formula & symmetry & system & functional & volume [Å³/atom] & experiment \\
\hline
Sr2Pt4GaAl3 & P-4m2, tetragonal & - & r²SCAN & 19.7 & - \\
La6Ge2PN & P2_1/c, monoclinic & - & r2SCAN+rVV10 & 28.0 & - \\
K2SBr3F3 & Fmm2, orthorhombic & - & SCAN & 25.5 & - \\
SrCaCl4 & P4/nmm & 2 + 2 superlattice & r²SCAN & 26.7 & - \\
CaFeF6 & R-3 & - & CHGNet 0.3.0 (machine-learned potential) & 16.3 & - \\
TaAu & Cmme & - & mBEEF & 17.0 & - \\
Na3In3CrBr8 & C2/m, monoclinic & - & r2SCAN+U+rVV10 & 31.1 & - \\
Rb2EuF6 & P-3m1, trigonal & - & r²SCAN & 17.9 & - \\
ordered W0.5Mo0.5O3 & R3m, rhombohedral & -1.5% (0001) biaxial strain & HSE06 & 13.8 & - \\
half-Heusler ZrRhSb & - & +1.5% (110) biaxial strain & r²SCAN & 21.2 & - \\
SrZrO3 & R-3c, rhombohedral & - & r²SCAN & 13.9 & SrZrO3 (Pnma): volume = 13.79 Å³/atom (diffraction) \\
RbAuS & Cmcm, orthorhombic & - & r2SCAN+rVV10 & 28.8 & volume = 29.63 Å³/atom (diffraction) \\
La2Cu5Al12 & R-3m & - & r²SCAN & 16.6 & - \\
Hf3Se4Te2 & C2/m & - & optB88-vdW & 28.0 & - \\
Sr(OH)Cl & P6_3mc, hexagonal & - & r²SCAN & 18.6 & - \\
Ga2AlB2As5 & R3m, rhombohedral & - & PBEsol & 18.9 & - \\
Cr2Pd4Pt3 & C2/m, monoclinic & - & r²SCAN & 14.8 & - \\
ordered Mg0.75Zn0.25O & I4/mmm, tetragonal & - & r2SCAN+rVV10 & 9.3 & - \\
CaGeN & P4/nmm, tetragonal & - & MACE-MPA-0 (machine-learned potential) & 16.0 & - \\
high-pressure clinoenstatite (MgSiO3) & C2/c & -1% biaxial strain in the (100) plane & PBEsol & 10.0 & unstrained MgSiO3 (Pbca): volume = 10.42 Å³/atom (diffraction) \\
BaW2O7 & P-1, triclinic & - & r²SCAN & 15.2 & - \\
Pd5Hf & Cmmm, orthorhombic & - & SevenNet-l3i5 (machine-learned potential) & 16.0 & - \\
Pt2Sn12Ta5Se22 & P1, triclinic & NSP calculation & r2SCAN+rVV10 & 24.4 & - \\
Hf2Pd4Cu3 & C2/m, monoclinic & - & r²SCAN & 14.9 & - \\
RbNiScF6 & Imma, orthorhombic & - & r2SCAN+U & 16.3 & - \\
Li2NpO4 & Pnma & - & r²SCAN & 11.4 & - \\
RbBa2Pt8 & Cm & - & r²SCAN & 24.9 & - \\
C3H12GaN & R3m, rhombohedral & - & PET-MAD-S 1.6+D3(BJ) (machine-learned potential) & 9.5 & volume = 9.78 Å³/atom (150 K, diffraction) \\
Rb6Si2OS6 & P2_1/c, monoclinic & - & r2SCAN+rVV10 & 28.4 & - \\
ordered Hf0.5Ti1.5N & Amm2, orthorhombic & - & PBEsol & 12.8 & - \\
BiSbO4 & Cmmm, orthorhombic & - & SCAN & 14.2 & BiSbO4 (C2/c): volume = 12.86 Å³/atom (293 K, diffraction) \\
TiNbN & Pmmn, orthorhombic & - & r²SCAN & 12.9 & - \\